Calculated properties

## Pu4Sn3O4 [I4/mmm]
r2SCAN results
energy above the hull (EAH): 0.0 meV/atom
atomisation energy per atom: 5.38 eV per atom
density: 10.15 g/cm³
ΔEf with SOC: -2.279 eV per atom

## Au7Ag6(10-11) [R-3m], film thickness 9.3 Å
r2SCAN results
remark: doubtful: the k-mesh, or the interpolation on it, may be too coarse
density of states within about 0.2 eV of the Fermi energy: 0.243 states/eV per atom

## La2HfSe5 [Pnma]
r2SCAN results
Hf–Se nearest-neighbor distance: 2.68 angstrom
La–Se nearest-neighbor distance: 3.03 angstrom

## NbCr2/InGaP2(001) interface
r2SCAN with HSE06 band edges results
remark: this method failed its lab check
φBn: 0.62 eV
φBp: 1.12 eV

## ThCr2Si2-type BaPd2As2 [I4/mmm]
RPBE results
average volume per atom: 22.4 A^3/atom

## Si3Cl8 [F-43c]
r2SCAN+rVV10 results
CBM effective mass: 11.00 m_e

## SbBO3 [P2_1/c]
r2SCAN results
average volume per atom: 15.3 A^3/atom

## D03 Fe3Al
r2SCAN results
magnetization M: 1.86 μB per atom
measured: saturation moment per atom 1.3 μB

## Y6CSe2S3 [C2/m]
r2SCAN results
elastic constant C11: 153 GPa
elastic constant C12: 33.3 GPa
elastic constant C13: 42.7 GPa
elastic constant C22: 177 GPa
elastic constant C23: 73.4 GPa
elastic constant C33: 154 GPa

## rock-salt ZrC [Fm-3m], +3% biaxial strain in the (110) plane
LDA results
average volume per atom: 13.1 A^3/atom
measured: unstrained ZrC (Fm-3m): volume 12.98 Å³/atom (298 K, diffraction)

## P6_3/mmc PtSb(10-10) on P-3m1 Ti2O(01-11)
r2SCAN+rVV10 results
work of separation per unit area: 2.46 J m⁻²
minimum atom–atom distance between film and substrate: 2.43 angstrom
contact potential: 1.05 eV

## P6_3/mmc SrIn2P2(0001) on P2/c InNbO4(010)
r2SCAN+rVV10 results
work of separation per unit area: 1.27 J m⁻²
minimum atom–atom distance between film and substrate: 2.13 angstrom
interfacial dipole shift: 0.11 eV

## Rh3Pt4Zn2 [C2/m]
r2SCAN results
bulk modulus B: 230 GPa

## Fe3PtNi2, (110) film, about 7 Å thick (on the ordered crystal's own axes), with Mn for the outermost Fe
HISS results
theoretical band-gap energy: 0.00 eV

## Mn6Ga2C [P4/mmm]
r2SCAN results
average interband dielectric loss factor ε″ over the 800–2500 nm band: 26

## SrGd2Co2O7 [P21]
r2SCAN+U results
effective mass of holes in the b direction: 0.20 m_e
effective hole mass parallel to a: 0.29 m_e

## Er2Mg2Ru(001) [I4/mmm], Mg-terminated, with Mg beneath and, on the other side, Er-terminated, with Ru beneath
r2SCAN results
average surface formation energy: 0.81 J m⁻²
mean tensile surface stress averaged over in-plane directions: 0.8 N/m

## orthorhombic La(CO3)(OH) [P2_12_12_1]
r2SCAN results
ΔEf: -2.35 eV per atom

## Li8PbSn2 [R-3m]
r2SCAN results
plasma energy: 4.14 eV
root mean square (RMS) electron velocity on the Fermi surface: 8.06 ×10⁵ m/s
ρ0λ product: 23.7 ×10⁻¹⁶ Ω m²
plasma frequency along the direction where it is lowest: 2.92 eV
largest principal value of ωp: 4.63 eV
ρλ product along the best axis: 19.4 ×10⁻¹⁶ Ω m²

## CsNaZnI4 [P21/m]
r2SCAN+rVV10 results
energy above the hull (EAH): 17 meV/atom
atomisation energy per atom: 2.57 eV per atom
density: 4.30 g/cm³
ΔEf with SOC: -1.213 eV per atom

## melt-quenched amorphous Si0.9Li0.1O1.85
r2SCAN+rVV10 results
remark: a learned potential made the glass
cv (harmonic, 500 K): 1.00 J g⁻¹ K⁻¹
cv (harmonic, 600 K): 1.07 J g⁻¹ K⁻¹

## Lu4Zr3O12 [P1], electrons
r2SCAN+SOC results
Seebeck coefficient S at T = 600 K and doping concentration 1e+18 cm⁻³: -765 μV/K
Seebeck coefficient S at T = 600 K and doping concentration 1e+19 cm⁻³: -567 μV/K
Seebeck coefficient S at T = 600 K and doping concentration 1e+20 cm⁻³: -369 μV/K
Seebeck coefficient S at T = 600 K and doping concentration 1e+21 cm⁻³: -174 μV/K

## MnGeF6 [P2_1/c]
r2SCAN+U results
effective mass of holes in the b direction: 2.4 m_e
effective hole mass parallel to a: 4.0 m_e

## Gd0.875Sc0.125AlO3 [Pnma], random alloy
r2SCAN results
average volume per atom: 10.3 A^3/atom